DFT results

* La5Ru3 (P-1): DFT (r2SCAN) volume 27 Å³/atom
* Y4CTe2Se (P2/m): DFT (r2SCAN) reflectance (450 nm) 25 %, reflectance (550 nm) 29 %, reflectance (633 nm) 30 %, reflectance (650 nm) 31 %
* P63/mmc Cr2AlC(0001) on P63/mmc Mg(0001): r²SCAN+rVV10 work of separation 2.83 J/m², shortest distance across 2.60 Å, contact potential 0.859 eV
* TaRuNiAl (F-43m): hybrid DFT (HSE06) lowest optical phonon at the zone centre (negative if imaginary) 143.3 cm⁻¹
* Na7BiO6 (C2/m): DFT (r2SCAN) mean electron effective mass 0.42 m_e
* Zr5Pb3Ge (P6_3/mcm): DFT (r2SCAN) shear modulus 69.6 GPa, Young's modulus 172 GPa, Poisson ratio 0.24, density 9.56 g/cm³, hydrostatic bulk modulus 109 GPa, universal anisotropy index 0.01
* Hf2Be17 (R-3m): DFT (r2SCAN) calculated band gap 0.0 eV
* Ni2PtZn4 (I4/mmm): DFT (r2SCAN) quadrupole coupling size (Zn) 23.8 MHz, highest NQR line (Zn) 6.50 MHz
* CaMg2SbAs (P3m1): r²SCAN+rVV10 and r²SCAN electron Frohlich coupling 0.763, electron polaron binding 23 meV, electron polaron mass 0.43 m_e, hole Frohlich coupling 0.730, hole polaron binding 22 meV, hole polaron mass 0.56 m_e
* FeO(O2)(SO4) (P-1): r²SCAN+rVV10 mean Bader charge (Fe) 1.93 e, mean Bader charge (S) 4.04 e, mean Bader charge (O) -0.85 e
* Ca2Pt3O8 (C2/m): DFT (r2SCAN) energy above hull 19 meV/atom, cohesive energy 4.90 eV/atom, density 7.74 g/cm³, formation energy with spin-orbit coupling -1.546 eV/atom
* RbLiSnAs2 (C2/m): r²SCAN+rVV10 formation energy -0.5 eV/atom
* A15 Mo3Ge (Pm-3n): optB88-vdW density of states within about 0.4 eV of the Fermi level 0.505 states/eV per atom
* AgCmS2 (P2_1/c): DFT (r2SCAN) energy above hull 10 meV/atom, cohesive energy 4.60 eV/atom, density 8.15 g/cm³, net moment 0.00 μB per formula unit, formation energy with spin-orbit coupling -1.438 eV/atom
* La2Zr2O5Se2 (I4/mmm): DFT (r2SCAN) density 5.60 g/cm³, energy above competing phases 15 meV/atom, cohesive energy 6.83 eV/atom
* glaserite-type K3ScV2O8: DFT (r2SCAN) energy above hull 0.0 meV/atom, cohesive energy 5.55 eV/atom, density 3.06 g/cm³
* vanthoffite (Na6Mg(SO4)4): DFT (r2SCAN) volume 12 Å³/atom; vs observed: volume 12.57 Å³/atom (diffraction)
* BaAsN (C2/m): r²SCAN+rVV10 electrons per atom (filled shells, N 2p) 3.1, band centre from the Fermi level (filled shells, N 2p) -8.28 eV
* La2SnP (Cmcm): r²SCAN+rVV10 colour CIELAB (L*) 68, colour CIELAB (a*) -2, colour CIELAB (b*) 2, colour CIELAB (C*) 3
* Ba3ZnIn3 (C2/m): DFT (r2SCAN) mean Bader charge (Ba) 1.14 e, mean Bader charge (Zn) -0.55 e, mean Bader charge (In) -0.96 e
* MgTa2O6 (P42/mnm), -3% biaxial strain in the (001) plane: DFT (r2SCAN) strain normal to the (001) plane 2.057 %
* CsCaLaNi6P6 (P4/nmm): DFT (r2SCAN) root-mean-square Fermi velocity 4.22 10⁵ m/s, plasma frequency along a 4.50 eV, plasma frequency along b 4.50 eV, plasma frequency along c 0.48 eV, ratio of the middle to the lowest plasma frequency 9.4
* yttrium monoaluminate (YAlO3) (R-3c): hybrid DFT (HSE06) calculated least direct gap 6.79 eV, calculated band gap with spin-orbit coupling 6.75 eV
* Sr3Ir4Ge4 (Immm): DFT (r2SCAN) mean Bader basin volume (Sr) 17.7 Å³, mean Bader basin volume (Ir) 25.3 Å³, mean Bader basin volume (Ge) 19.1 Å³
* NaNpSnBr6 (P-31c): r²SCAN+U sizes of spin moments (with spin-orbit coupling, Np) 3.64 μB, net spin moment (with spin-orbit coupling) 3.88 μB per formula unit
* Cu2GeSTe2 (Imm2): DFT-PBEsol formation energy -0.1 eV/atom
* AsP5 (Cm), interstitial H, in the growth that favours it most: r²SCAN+rVV10 with HSE06 band edges formation energy with Fermi level at valence band top (charge +1) 1.20 eV, formation energy with Fermi level at valence band top (charge -1) 2.03 eV
* P21/c MoO2(010) on R-3m LiRhO2(10-14): r²SCAN+rVV10 (remark: this method failed a lab check: work of separation) work of separation 1.42 J/m²
* Ti7In (Cmmm), pressurized to 3 GPa: GAM volume 17 Å³/atom
* Y2ZnSi3 (Imm2): DFT (r2SCAN) states at the Fermi level per eV per atom of its element (Y 4d) 0.31, states at the Fermi level per eV per atom of its element (Zn 3d) 0.007, states at the Fermi level per eV per atom of its element (Si 3p) 0.086
* CaMnO3 (010)/SmSF (001) stack: r²SCAN+rVV10 with HSE06 band edges (remark: 4f levels left out) valence offset (film less substrate) -1.99 eV, conduction offset (film less substrate) -2.11 eV
* CoFeTi4S8 (P-1): DFT (r2SCAN) elongation of the equilibrium shape 1.04, flatness of the equilibrium shape 1.337, mean surface energy of the equilibrium shape 0.56 J/m², formation energy of a 5 nm particle -1.253 eV per atom, sphericity of the equilibrium shape 0.86